DFT results

formula, space group, system, theory, remark, result, experiment
cubic Cd1 Cs2 F6 Zn1, Fm-3m, -, PET-MAD-S 1.6 (machine-learned potential), -, lowest zone-center optical phonon frequency (negative if imaginary) 84.63 1/cm, -
tetragonal B2 Fe1 Ru5 Zr2, P4/mbm, -, DFT (r2SCAN), -, DOS at EF 0.43 per eV per atom, -
orthorhombic Bi1 Ca8 Li2 Na2 O4 Sb3 (102), Pmmm, -, r2SCAN+rVV10, -, surface energy γ 1.00 J m-2, -
cubic Ga1 Pt1 Sn1, F-43m, -, r2SCAN+rVV10, -, V/N 19.8 Å3/atom, -
FrTlCl3, Fm-3m, -, DFT (PBEsol), without LO-TO splitting, highest-frequency Γ mode without LO–TO splitting 223 1/cm, -
tetragonal Ba1 Ca1 Te4, P4/nbm, "vacancy on the barium sublattice (V_Ba), in the growth limit that most favours this defect", r2SCAN+rVV10 with HSE06 band edges, further charges may be stable, ΔEf(q = -2) with the Fermi energy at the VBM 0.71 eV, -
cubic Fe1 Ni1, Fd-3m, -, DFT (r2SCAN), -, Im ε_inter at ħω = 0.5 eV 74; Im ε_inter at ħω = 0.75 eV 30; Im ε_inter at ħω = 1 eV 15; Im ε_inter at ħω = 1.25 eV 14; Im ε_inter at ħω = 1.5 eV 17; Im ε_inter at ħω = 2 eV 24, -
tetragonal Al1 Au1 I4, I-4, -, N12, -, me* 0.41 m0, -
K2TiO2S, C2/c, -, DFT (r2SCAN), -, me* 1.80 m0, -
monoclinic Br4 Cl2 Cs2 Re1, C2/m, -, r2SCAN+rVV10, -, magnitude of the Re spin magnetic moment with spin-orbit coupling 1.77 μB, -
Cmc21 Ge2ON2(110) covered by Pnma IrGe(001), -, -, r2SCAN+rVV10, this method failed a lab check: work of separation, ideal work of separation (W_sep) 2.25 J m-2, -
tetragonal Mo1 O8 Si1 Y2, I-4, -, CHGNet 0.3.0+D3(BJ) (machine-learned potential), -, V/N 11.7 Å3/atom, -
Sc4TiAs5, I4/m, -, DFT (r2SCAN), -, average interband contribution to Im(ε) in the 800–2500 nm range 13, -
Au3Si, Pmmn, -, DFT (r2SCAN), -, ρλ figure of merit along the worst transport axis 18.7 ×10⁻¹⁶ Ω m², -
α-SnO, -, oxygen–tin divacancy (V_O–V_Sn), hybrid DFT (HSE06), -, complex binding energy (positive means attraction) for (V_O–V_Sn)^0 formed from V_O^2+ + V_Sn^2- 1.40 eV, -
tetragonal Ag3 Al1 Pd4, I4/mmm, -, DFT (r2SCAN), "metallic, and in good metals electrons carry most of the heat", Pugh's ratio B/G 3.67; longitudinal wave velocity 4.37 km s⁻¹; vt 1.95 km s⁻¹; mean sound speed 2.20 km s⁻¹; Debye temperature 263 K; minimum lattice thermal conductivity 0.74 W/mK, -
triclinic Au1 Br6 Rb2 Sb1, P1, -, r2SCAN+rVV10, -, rubidium 4p occupation number per atom 6.0; mean energy of the filled rubidium 4p states measured from the valence band edge -10.24 eV; gold 5d occupation number per atom 9.7; mean energy of the filled gold 5d states measured from the valence band edge -2.45 eV; antimony 5s occupation number per atom 1.9; mean energy of the filled antimony 5s states measured from the valence band edge -7.76 eV, -
monoclinic La1 Pm2 Rb3 Te6, C2/m, -, hybrid DFT (HSE06), 4f levels left out, calculated electronic band gap 2.02 eV, -
C6H15BrN3NaO3, P31c, -, r2SCAN and r2SCAN+rVV10, signs depend on the cell's orientation, bare electronic contribution to r51 0.06 pm/V; bare electronic contribution to r11 -0.19 pm/V; bare electronic contribution to r33 0.37 pm/V; bare electronic contribution to r13 0.05 pm/V, -
rhombohedral KNbO3, -, -, mBEEF, -, formation energy from the elements -2.80 eV/atom, "KNbO3 (orthorhombic perovskite, Amm2): formation enthalpy -1336 kJ/mol, or -2.769 eV/atom (powder, 298 K, oxide melt solution calorimetry with thermochemical cycle)"
monoclinic Hg1 P1 S4 Tl1, P21/m, -, r2SCAN+rVV10, -, ΔE_hull 38 meV atom⁻¹; cohesion energy 3.04 eV/atom; density ρ 5.52 g/cm3; formation energy per atom including spin-orbit coupling -0.306 eV/atom, -
tetragonal Ru1 Ta8, I4/mmm, -, r2SCAN+rVV10, -, bulk elastic modulus 221 GPa, -
MgNi2F6, P-31m, -, r2SCAN+U, -, mean Mg on-site force constant 164 N/m; mean Ni on-site force constant 250 N/m; mean F on-site force constant 129 N/m, -
Ca3Ni4Ge4, Immm, "(114) surface, no spin", DFT (r2SCAN), -, work function 3.82 eV, -